MgCu2-type ScAl2 (331) surface by r2SCAN → vacuum work function 3.70 eV
Pnma CuSbS2(001) on Ibam SiS2(010) by r²SCAN+rVV10 with HSE06 band edges → VBO (CuSbS2 relative to SiS2) 1.35 eV, CBO (CuSbS2 relative to SiS2) -0.89 eV
Sc3Pd2Zn4 [C2/m] by r2SCAN → unscreened free-carrier plasma energy ħω_p 2.84 eV, minimum unscreened ħω_p over polarizations 2.34 eV, lowest bulk plasmon energy 12.52 eV, localized surface plasmon resonance quality factor −ε1/ε2 at 633 nm 0.00, fraction of incident sunlight absorbed by an opaque specimen 44 %, visible transmittance T_vis at a film thickness of 10 nm 27 %
AcOAt [P4/nmm] by r²SCAN+rVV10 → electric field gradient (EFG) Vzz at actinium nuclei 25.7 ×10²¹ V/m², asymmetry parameter of the electric field gradient at Ac 0.00, electric field gradient (EFG) Vzz at oxygen nuclei 0.30 ×10²¹ V/m², asymmetry parameter of the electric field gradient at O 0.00, magnitude of CQ(O) 0.186 MHz, highest O NQR frequency 0.056 MHz
Bi2CoPd3O8 [P-1] by r²SCAN+U → unscreened free-carrier plasma energy ħω_p 2.36 eV, minimum unscreened ħω_p over polarizations 0.57 eV, lowest bulk plasmon energy 9.53 eV, fraction of incident sunlight absorbed by an opaque specimen 67 %, visible transmittance T_vis at a film thickness of 10 nm 59 %, spectral width of the indefinite-permittivity range 0.97 eV
MgS(100)/Cu2ZnSnSe4(001) interface by r²SCAN+rVV10 → ideal work of separation 0.45 J/m2, shortest film–substrate distance 2.39 Å, interface dipole potential -0.59 eV
CsAgSnBr6 [P312] by r²SCAN+rVV10 → number of 5p electrons per cesium atom in filled states 6.0, VBM-referenced center of mass of the occupied Cs 5p partial DOS -7.53 eV, number of 4d electrons per silver atom in filled states 9.9, VBM-referenced center of mass of the occupied Ag 4d partial DOS -1.86 eV, number of 5s electrons per tin atom in filled states 1.2, VBM-referenced center of mass of the occupied Sn 5s partial DOS -8.12 eV
Na5V2N5 [C2/m] by r²SCAN shifted to the HSE06 gap → refractive index in the long-wavelength limit 2.42, high-frequency dielectric constant 5.84, n at 589 nm 2.66, birefringence Δn at long wavelengths 0.329, birefringence (λ = 589 nm) 0.473, lowest photon energy with direct absorption coefficient α_dir ≥ 1 μm⁻¹ 2.89 eV
YTiZrIr2 [I-4m2] by PBEsol (remark: without LO-TO splitting) → ω_max(Γ) 276 cm^-1
LiScSi2O6 [C2/c] by r2SCAN → highest longitudinal-optic (LO) polar mode frequency 1166 cm^-1
InGa5As6 [P31m], +3% uniaxial strain parallel to [11-20] by r2SCAN → volume 24.0 Å^3/atom
KTlAu2Te2 (11-20) surface [P-3m1], d_slab = 7.0 Å by r2SCAN → computed direct gap Eg,dir 1.319 eV
ordered CuGa0.5Al0.5SeS [C2] by r2SCAN → minimum Al–S interatomic distance 2.28 Å, minimum Cu–S interatomic distance 2.29 Å, minimum Ga–S interatomic distance 2.32 Å, minimum Al–Se interatomic distance 2.39 Å
Ti4RhAu [P4/mmm] by MACE-MPA-0 (machine-learned potential) → bulk modulus B 163 GPa
BaLa2Nb2O9 [I4/mmm] by MACE-MPA-0 (machine-learned potential) → volume 14.8 Å^3/atom
LaHfB4 [P6/mmm] by r2SCAN → shear modulus G 176 GPa, Young's modulus 398 GPa, Poisson's ratio ν 0.13, density 8.51 g/cm^3, bulk modulus under hydrostatic loading 180 GPa, A^U 0.01
nitrogen trifluoride (11-20) surface [R3c] by r²SCAN+rVV10 → E_surf 0.07 J/m2
half-Heusler LuPtSb by r2SCAN → 11 component of the elastic stiffness tensor in Voigt notation 181 GPa, 12 component of the elastic stiffness tensor in Voigt notation 81.2 GPa, 44 component of the elastic stiffness tensor in Voigt notation 61.1 GPa
red lead (110) surface [Pbam] by r2SCAN → H adsorption energy at an anion site -0.50 eV
Bi2Fe2Al2O9 [Pbam], couplings: orders-hse06, transition: Néel, kelvin: 300 by UppASD on a fit to orders in HSE06 → Néel point adopted for the spin-dynamics calculation 33 K
LaPd4Cu2 [I4/mmm] by r2SCAN → volume 16.6 Å^3/atom
ordered Sr0.5Ca0.5O [I41/amd], temperature: 300 K by r2SCAN → wavenumber below which vibrational modes carry 50% of the heat current 56 cm^-1, wavenumber below which vibrational modes carry 90% of the heat current 179 cm^-1
DyRu2Si2 [I4/mmm] by r2SCAN → abs. cross section per particle volume (small sphere in water, 400–700 nm) 18 μm²/μm³, abs. cross section per particle volume (small sphere in water, 700–1350 nm) 8.4 μm²/μm³
LaVS3 [Pnma] by r2SCAN → E_above_hull 0.0 meV/atom, E_coh 5.37 eV atom⁻¹, density 4.77 g/cm^3
epsilon-Cu3Sn [Cmcm] by OFR2 → volume 13.8 Å^3/atom; vs lab value: volume 14.29 Å³/atom (293 K, diffraction)
Ba2HfS4 [I4/mmm] by r²SCAN+rVV10 and r²SCAN → averaged LO-phonon energy ELO 33 meV
jervisite (NaScSi2O6) by r2SCAN → E_above_hull 0.0 meV/atom, E_coh 6.31 eV atom⁻¹, density 3.21 g/cm^3
LiF(100)/CsHgF3(100) interface by r²SCAN+rVV10 with HSE06 band edges → VBO (LiF relative to CsHgF3) -2.20 eV, CBO (LiF relative to CsHgF3) 7.32 eV
Bi2HgF12 [P-1] by r²SCAN+rVV10 → E_above_hull 0.0 meV/atom, E_coh 3.04 eV atom⁻¹, density 6.46 g/cm^3, ΔEf with SOC -1.871 eV atom⁻¹
AgP15 (1-10) surface [P-1], terminated by P over 2 P, 2 P, P and P by r²SCAN+rVV10 → azimuthally averaged tensile surface stress 0.0 N/m
GdScO3 [Pnma] by r2SCAN → specific heat capacity at room temperature 0.404 J/g·K
YNiSi [I41md] by r2SCAN → unscreened free-carrier plasma energy ħω_p 4.14 eV, minimum unscreened ħω_p over polarizations 4.02 eV, lowest bulk plasmon energy 15.33 eV, localized surface plasmon resonance quality factor −ε1/ε2 at 633 nm 0.56, fraction of incident sunlight absorbed by an opaque specimen 40 %, visible transmittance T_vis at a film thickness of 10 nm 39 %